Calculated properties

Ti₄GaO₂S [P6̄m2] by HSE06 → DOS within ~0.2 eV of E_F 0.411 states/eV per atom
Mg₃CdTe₄ [P4̄3m], fluorine substituting for tellurium (F_Te) by r2SCAN+rVV10 with HSE06 band edges → 0–0 transition energy for hole capture starting from charge state -1 1.55 eV, d_FC (hole capture, initial charge state -1) 0.65 eV, avg. phonon energy (h⁺ capture at q = -1) 19 meV, lower-bound Huang-Rhys factor for capture of a hole by the defect with charge -1 33.7, ΔE_b (classical, nonradiative hole capture, q = -1) 0.31 eV, free-to-bound emission peak (radiative hole capture, initial q = -1) 0.89 eV
ScRuAl₄ [Pmma] by r2SCAN → free-carrier plasma frequency 3.85 eV, root mean square (RMS) electron velocity on the Fermi surface 5.56 ×10⁵ m/s, interconnect figure of merit ρλ 19.3 ×10⁻¹⁶ Ω m², ħω_p,min 3.33 eV, ω_p,max 4.40 eV, ρ × λ (best axis) 15.2 ×10⁻¹⁶ Ω m²
trigonal Li₂CeP₂ (0001)/cubic InP (111)A heterointerface, lattice match 2 by r2SCAN+rVV10 with HSE06 band edges → valence band discontinuity ΔE_v (positive if higher in Li₂CeP₂) -0.572 eV, conduction band discontinuity ΔE_c (positive if higher in Li₂CeP₂) -0.518 eV
rhombohedral YOF (0001)/trigonal HfS₂ (0001) heterointerface by r2SCAN+rVV10 with HSE06 band edges → valence band discontinuity ΔE_v (positive if higher in YOF) -0.53 eV, conduction band discontinuity ΔE_c (positive if higher in YOF) 4.28 eV
HfTi₂C₂ [R3̄m], (101̄1) surface plane, top layer a half layer of Hf, then Ti by r2SCAN → direction-averaged surface stress (tensile positive) 0.7 N/m
C₇H₇MnN₇O [Cc] by r2SCAN+rVV10 → bulk modulus B 17 GPa
Ca₄La₄IrRu [I4/mmm] by HSE06 → volume per atom 36.8 Å^3/atom
V₆GaSi [Pm3̄] by r2SCAN + spin-orbit coupling → V orbital magnetic moment (spin quantization axis along a) -0.005 Bohr magnetons
ScPt₂Zn [I4/mmm], -0.75% uniaxial strain along [100] by r2SCAN → volume per atom 15.6 Å^3/atom
TiAlSi [Cmcm], spin-orbit: if heavy by r2SCAN → electrical resistivity of a square nanowire 8 nm wide at 300 K (r2SCAN, with any SOC correction) 18.4 micro-ohm cm
Al₈SbAs₇ [F4̄3m], oxygen substituting for antimony (O_Sb) by HSE06 → (+/0) thermodynamic transition level above the valence band edge 1.19 eV, (+/0) thermodynamic transition level below the conduction band edge 0.50 eV, (0/-) thermodynamic transition level below the conduction band edge 0.37 eV
Tc/a-HfO₂ by r2SCAN with HSE06 band edges (remark: a learned potential made the glass; doubtful) → p-type barrier height 3.83 eV
Na₂MgCrF₇ weberite by r2SCAN+U → magnetization M 0.27 μB per atom
La₂SnS₅ [Pbam] by r2SCAN + spin-orbit coupling (remark: The undoped crystal's own electrons and holes change the coefficient by 10 μV/K or more up to 10¹⁸ per cm³ at 300 K, up to 10¹⁹ at 600 K and up to 10²⁰ at 900 K, and the second set's often at heavier doping and lower temperature too. Those values, of which some even have their sign reversed, hang on the gap, and on giving electrons and holes the same relaxation time. r2SCAN usually makes a gap too narrow. HSE06 gives these bands a gap of 0.60 eV) → undoped thermopower at 300 K with ∇T along c -149 μV K⁻¹, undoped thermopower at 600 K with ∇T along c -90 μV K⁻¹, undoped thermopower at 900 K with ∇T along c -81 μV K⁻¹
AlB2-type MnB₂ by r2SCAN0 → spin magnetic moment of Mn 3.75 Bohr magnetons; vs lab value: ordered moment = 2.6 μB (for Mn, by neutron diffraction)